- stannous selenide (SnSe), 2D form, fixed GeSe cell: HSE03 calculated minimum direct energy gap 1.559 eV
- wurtzite zinc monoxide, +1.5% axial strain in the [0001] direction: PBE0@PBE calculated minimum direct energy gap 3.281 eV; vs lab value: unstrained ZnO (P63mc): band gap = 3.37 eV (300 K)
- SrB2SnO6 (R-3), on the lattice of CaB2SnO6: GLLB-SC calculated minimum direct energy gap 7.941 eV
- hexagonal zinc monosulfide: GW (G0W0@PBE) calculated minimum direct energy gap 3.450 eV; vs lab value: band gap = 3.91 eV (2H, 2 K, gap at Gamma)
- KScO2 (#166): HSE06 calculated minimum direct energy gap 5.844 eV
- K2Li2GeSe4 (#70): PBEsol calculated minimum direct energy gap 1.291 eV
- Sn2Ge2Se3Te (#6), [010]–[001] shear strain: +1.12%: GW (G0W0@PBE) (remark: doubtful: the k-points may have missed a band edge, or a crossing of bands) calculated minimum direct energy gap 0.966 eV
- Sr2Mn2O5 (#55), alternating spin-up and spin-down (100) planes: PBE0 calculated minimum direct energy gap 3.342 eV, maximum local spin moment 3.551 μ_B; vs lab value: Sr2Mn2O5 (Pbam): ordered moment = 3.44 μB (for Mn, 20 K, neutron powder diffraction)
- antifluorite Li2S (Fm-3m), -1% uniaxial strain along [111]: PBE0@PBE calculated minimum direct energy gap 6.092 eV
- CsLaS2 (#166): HSE03 calculated minimum direct energy gap 3.279 eV
- HgZnSnS4 (#82), -4.5% strain along the [110] axis, no transverse cell relaxation: PBE+D3 calculated minimum direct energy gap 1.302 eV
- antifluorite dilithium telluride, P = 1.5 GPa: mBJ calculated minimum direct energy gap 4.443 eV
- Cu2InGaO4 (#164), +2.4% strain along the [1-100] axis, no transverse cell relaxation: HSE06 calculated minimum direct energy gap 2.897 eV
- zinc-blende aluminium arsenide (#216), biaxial ε_∥ = -0.75%, (110) plane: GW (G0W0@LDA) calculated minimum direct energy gap 2.593 eV; vs lab value: unstrained AlAs (F-43m): smallest direct gap = 3.02 eV (300 K)
- SiC (P3m1), -0.75% biaxial strain in the (0001) plane: GW (G0W0@PBE) calculated minimum direct energy gap 3.019 eV; vs lab value: unstrained SiC (3C, F-43m): smallest direct gap = 6.0 eV (298 K)
- beta-GaSe (P63/mmc), started as P63/mmc: HSE06 calculated minimum direct energy gap 1.746 eV; vs lab value: smallest direct gap = 1.97 eV (powder, diffuse reflectance)
- calcium carbodiimide (CaCN2) (#166): GW (G0W0@PBEsol) calculated minimum direct energy gap 6.145 eV
- rock-salt BaSe (Fm-3m), +1% biaxial strain in the (001) plane: PBEsol calculated minimum direct energy gap 2.036 eV; vs lab value: unstrained BaSe (NaCl type, Fm-3m): smallest direct gap = 3.66 eV (single crystal, 2 K, direct gap at X point)
- Sn3SiC4 (P-43m): GW (G0W0@PBEsol) calculated minimum direct energy gap 2.248 eV
- boron nitride (BN) (#187), 2D form, number of layers: 2: PW91 calculated minimum direct energy gap 4.517 eV; vs lab value: BN (hexagonal (layered), P63/mmc): smallest direct gap = 6.42 eV (film, 300 K, photocurrent excitation spectroscopy)
- GaBP2 (P3m1), +2% biaxial strain in the (0001) plane: PBEsol+D3 calculated minimum direct energy gap 0.756 eV
- Ba2SrCaTi4O12 (I4/mmm), +2% biaxial strain in the (110) plane: PBE0 calculated minimum direct energy gap 4.070 eV
- ZnHg2STe2 (#156), fixed CdHg2STe2 cell: r2SCANh (remark: doubtful: the run may have ended in a false, metastable or unconverged electronic or spin state) calculated minimum direct energy gap 0.243 eV
- β-gallium sesquioxide (#12): PBE calculated minimum direct energy gap 2.288 eV; vs lab value: smallest direct gap = 4.9 eV (β, ARPES)
- WSSe (#187), biaxially strained by -3% in the (0001) plane, cell otherwise fixed: PBE0 calculated minimum direct energy gap 2.756 eV; vs lab value: WSSe (alloy, P63/mmc): optical gap = 1.77 eV (1 layer, micro-photoluminescence peak)
- ScYAlN3 (P3m1): r2SCAN+rVV10 calculated minimum direct energy gap 1.910 eV
- InGaTe2, 2D form, 180°-twisted bilayer, Te-on-Te stacking: PBE+D3 calculated minimum direct energy gap 1.143 eV
- Al2PSb (#156), biaxially strained by -4.5% in the (0001) plane, cell otherwise fixed: LDA (remark: doubtful: the gap is so narrow that the bands may be crossed or inverted) calculated minimum direct energy gap 0.436 eV
- KYS2 (#166): HSE06@PBE calculated minimum direct energy gap 4.200 eV
- rock-salt rubidium chloride (#225), P = 2 GPa: GW (G0W0@LDA) calculated minimum direct energy gap 8.098 eV; vs lab value: RbCl (Fm-3m) at ambient pressure: band gap = 8.5 eV
- ilmenite-type ZnGeO3 (R-3), at 3 GPa: HSE06@PBE calculated minimum direct energy gap 4.624 eV
- SnSi5 (#156), biaxial ε_∥ = +1%, (0001) plane: PBE0 calculated minimum direct energy gap 1.597 eV